Simulation summary

When Nb1 Pt3 (Pm-3m, cubic) is calculated with PBEsol+DMFT, the Sommerfeld coefficient γ is 17.696 mJ/(mol K²). We ran r²SCAN on Cu5Ag (Cmmm) and found that its convex hull distance ΔE_hull is 72 meV atom⁻¹, its cohesive energy E_c is 3.65 eV atom⁻¹, its density of states at the Fermi level is 0.30 per eV per atom, its unenhanced Sommerfeld coefficient γ is 4.20 mJ/(mol K²) and its density is 9.47 g/cm³. We ran PBEsol+DMFT on Cu1 Rh1 Ti6 (I4/mmm, tetragonal) and found that its Sommerfeld coefficient γ is 25.960 mJ/(mol K²). We ran r²SCAN on Au-doped NiAl (Au on 4/10 Ni sites) (remark: it fails the test of stability) and found that its volume change vs. the unreacted elements is -8.07 %, its Δ_fH is -0.502 eV/atom and its E(compound) − E(competing phases) is 0.066 eV/atom. We ran PBEsol+DMFT on Fe2 La1 P2 (I4/mmm, tetragonal) (at 6 GPa) and found that its Sommerfeld coefficient γ is 8.500 mJ/(mol K²). Experimentally, Fe2 La1 P2 (I4/mmm) has a Sommerfeld coefficient of 19.3 mJ/(mol K²) (by heat capacity, on a polycrystal). When Cu1 Mg1 Ru2 Y4 (R-3m, rhombohedral) is calculated with r²SCAN, the convex hull distance ΔE_hull is 50 meV atom⁻¹, the cohesive energy E_c is 4.59 eV atom⁻¹, the density of states at the Fermi level is 0.68 per eV per atom, the unenhanced Sommerfeld coefficient γ is 12.80 mJ/(mol K²) and the density is 6.32 g/cm³. We ran PBEsol+DMFT on D022 VPt3 and found that its Sommerfeld coefficient γ is 16.976 mJ/(mol K²). When NbAu5 (P2/m) is calculated with PBEsol+DMFT, the Sommerfeld coefficient γ is 20.328 mJ/(mol K²). When Tb7CoI12 (R-3) is calculated with r2SCAN+rVV10, the heat capacity C_v at 50 K is 292 J/(mol K), the heat capacity C_v at 100 K is 420 J/(mol K), the heat capacity C_v at 200 K is 476 J/(mol K), the heat capacity C_v at 298 K is 488 J/(mol K), the heat capacity C_v at 600 K is 496 J/(mol K) and the heat capacity C_v at 1000 K is 498 J/(mol K). When Hf1 Pd1 Pt1 Y1 (F-43m, cubic) is calculated with PBEsol+DMFT, the Sommerfeld coefficient γ is 7.584 mJ/(mol K²). We ran r²SCAN on CuAu3Ga2 (Pmmn) and found that its convex hull distance ΔE_hull is 48 meV atom⁻¹, its cohesive energy E_c is 3.42 eV atom⁻¹, its density of states at the Fermi level is 0.32 per eV per atom, its unenhanced Sommerfeld coefficient γ is 4.50 mJ/(mol K²), its density is 13.44 g/cm³ and its ΔE_f with SOC is -0.124 eV atom⁻¹. We ran PBEsol+DMFT on Bi1 La2 O2 P1 Pd2 (P4mm, tetragonal) (at 10 GPa) and found that its Sommerfeld coefficient γ is 7.040 mJ/(mol K²). We ran r²SCAN on Co3 Ni3 S8 (R-3m, rhombohedral) and found that its convex hull distance ΔE_hull is 41 meV atom⁻¹, its cohesive energy E_c is 4.19 eV atom⁻¹, its density of states at the Fermi level is 0.38 per eV per atom, its unenhanced Sommerfeld coefficient γ is 12.3 mJ/(mol K²) and its density is 4.76 g/cm³. When Sr2FeO3Cl (P4/nmm) is calculated with r2SCAN+U, the phonon entropy at 50 K is 12.6 J/(mol K), the phonon entropy at 100 K is 50.4 J/(mol K), the phonon entropy at 200 K is 123.9 J/(mol K), the phonon entropy at 298 K is 179.9 J/(mol K), the phonon entropy at 600 K is 291.9 J/(mol K) and the phonon entropy at 1000 K is 378.7 J/(mol K). When ordered Sc0.5In0.5N (P2/m, monoclinic) is calculated with r²SCAN, the softest optical mode frequency at q = 0 (negative if unstable) is 112.8 cm-1, the isotropically averaged linear thermal expansion coefficient (TEC) at room temperature is 8.825 ppm/°C, the Grüneisen parameter at room temperature is 1.911, the Cp (300 K) is 40.64 J/(mol K) and the entropy (298.15 K) is 40.14 J/(mol K). We ran r²SCAN on Mg2Pd2Au (C2/m) and found that its convex hull distance ΔE_hull is 81 meV atom⁻¹, its cohesive energy E_c is 3.57 eV atom⁻¹, its density of states at the Fermi level is 0.32 per eV per atom, its unenhanced Sommerfeld coefficient γ is 3.80 mJ/(mol K²), its density is 9.37 g/cm³ and its ΔE_f with SOC is -0.565 eV atom⁻¹. We ran r²SCAN on Al3 Cu2 Ni1 Sc2 Zr1 (Amm2, orthorhombic) and found that its convex hull distance ΔE_hull is 7 meV atom⁻¹, its cohesive energy E_c is 4.66 eV atom⁻¹, its density of states at the Fermi level is 0.66 per eV per atom, its unenhanced Sommerfeld coefficient γ is 13.95 mJ/(mol K²) and its density is 5.07 g/cm³. We ran r²SCAN on Cu1 Lu1 Sn1 (P63mc, hexagonal) and found that its convex hull distance ΔE_hull is 14 meV atom⁻¹, its cohesive energy E_c is 4.43 eV atom⁻¹, its density of states at the Fermi level is 0.12 per eV per atom, its unenhanced Sommerfeld coefficient γ is 0.87 mJ/(mol K²), its density is 9.69 g/cm³ and its ΔE_f with SOC is -0.603 eV atom⁻¹. When Ba6 Br3 Cl1 Pt2 (C2/m, monoclinic) is calculated with r2SCAN+rVV10, the convex hull distance ΔE_hull is 33 meV atom⁻¹, the cohesive energy E_c is 4.26 eV atom⁻¹, the density of states at the Fermi level is 0.43 per eV per atom, the unenhanced Sommerfeld coefficient γ is 12.2 mJ/(mol K²), the density is 5.79 g/cm³ and the ΔE_f with SOC is -1.631 eV atom⁻¹. When hexagonal Cs2NaFeF6 (R-3m, rhombohedral) is calculated with r2SCAN+U, the phonon entropy at 50 K is 42 J/(mol K), the phonon entropy at 100 K is 112 J/(mol K), the phonon entropy at 200 K is 230 J/(mol K), the phonon entropy at 298 K is 314 J/(mol K), the phonon entropy at 600 K is 478 J/(mol K) and the phonon entropy at 1000 K is 603 J/(mol K). When Al3 Cu1 Mo2 (P63/mmc, hexagonal) is calculated with PBEsol+DMFT, the Sommerfeld coefficient γ is 9.114 mJ/(mol K²). We ran GGA-PBEsol on double perovskite Ba2ScSbO6 and found that its softest optical mode frequency at q = 0 (negative if unstable) is 102.0 cm-1, its isotropically averaged linear thermal expansion coefficient (TEC) at room temperature is 8.578 ppm/°C, its Grüneisen parameter at room temperature is 1.602, its Cp (300 K) is 205.8 J/(mol K) and its entropy (298.15 K) is 228.8 J/(mol K). We ran r²SCAN on In12 Pd1 Y4 (Im-3m, cubic) and found that its convex hull distance ΔE_hull is 34 meV atom⁻¹, its cohesive energy E_c is 3.44 eV atom⁻¹, its density of states at the Fermi level is 0.22 per eV per atom, its unenhanced Sommerfeld coefficient γ is 8.7 mJ/(mol K²) and its density is 7.46 g/cm³. When Cu2 Ti1 Zn4 (Cmmm, orthorhombic) is calculated with r²SCAN, the convex hull distance ΔE_hull is 94 meV atom⁻¹, the cohesive energy E_c is 2.72 eV atom⁻¹, the density of states at the Fermi level is 0.32 per eV per atom, the unenhanced Sommerfeld coefficient γ is 5.25 mJ/(mol K²) and the density is 7.60 g/cm³. We ran r²SCAN on Ag1 O6 Ta1 W1 (R3, rhombohedral) and found that its phonon entropy at 50 K is 18.9 J/(mol K), its phonon entropy at 100 K is 61.2 J/(mol K), its phonon entropy at 200 K is 142.2 J/(mol K), its phonon entropy at 298 K is 206.1 J/(mol K), its phonon entropy at 600 K is 342.0 J/(mol K) and its phonon entropy at 1000 K is 450.9 J/(mol K). When Pd2TiSn (I4/mmm) is calculated with r²SCAN, the convex hull distance ΔE_hull is 17 meV atom⁻¹, the cohesive energy E_c is 4.65 eV atom⁻¹, the density of states at the Fermi level is 0.48 per eV per atom, the unenhanced Sommerfeld coefficient γ is 4.56 mJ/(mol K²), the density is 9.55 g/cm³ and the ΔE_f with SOC is -0.611 eV atom⁻¹. When Nb7In (Cmmm) (at 3 GPa) is calculated with PBEsol+DMFT, the Sommerfeld coefficient γ is 14.960 mJ/(mol K²). When SrCuAl3 (I4mm) is calculated with r²SCAN, the convex hull distance ΔE_hull is 22 meV atom⁻¹, the cohesive energy E_c is 3.59 eV atom⁻¹, the density of states at the Fermi level is 0.34 per eV per atom, the unenhanced Sommerfeld coefficient γ is 4.05 mJ/(mol K²) and the density is 3.81 g/cm³. We ran r²SCAN on Ga3 Nb5 (I4/mcm, tetragonal) and found that its heat capacity C_v at 50 K is 44.0 J/(mol K), its heat capacity C_v at 100 K is 119.2 J/(mol K), its heat capacity C_v at 200 K is 172.8 J/(mol K), its heat capacity C_v at 298 K is 186.4 J/(mol K), its heat capacity C_v at 600 K is 196.0 J/(mol K) and its heat capacity C_v at 1000 K is 198.4 J/(mol K). When Ag1 Ni1 Sn2 (P-3m1, trigonal) is calculated with r²SCAN, the convex hull distance ΔE_hull is 41 meV atom⁻¹, the cohesive energy E_c is 3.57 eV atom⁻¹, the density of states at the Fermi level is 0.38 per eV per atom, the unenhanced Sommerfeld coefficient γ is 3.60 mJ/(mol K²), the density is 8.46 g/cm³ and the ΔE_f with SOC is -0.062 eV atom⁻¹. We ran r²SCAN on Fe6 Ge6 Zn1 (P6/mmm, hexagonal) and found that its convex hull distance ΔE_hull is 96 meV atom⁻¹, its cohesive energy E_c is 4.01 eV atom⁻¹, its density of states at the Fermi level is 0.35 per eV per atom, its unenhanced Sommerfeld coefficient γ is 10.7 mJ/(mol K²) and its density is 7.69 g/cm³. When Ga5 Pd1 (I4/mcm, tetragonal) is calculated with r²SCAN, the phonon entropy at 50 K is 37.2 J/(mol K), the phonon entropy at 100 K is 99.6 J/(mol K), the phonon entropy at 200 K is 188.4 J/(mol K), the phonon entropy at 298 K is 245.4 J/(mol K), the phonon entropy at 600 K is 348.0 J/(mol K) and the phonon entropy at 1000 K is 424.2 J/(mol K).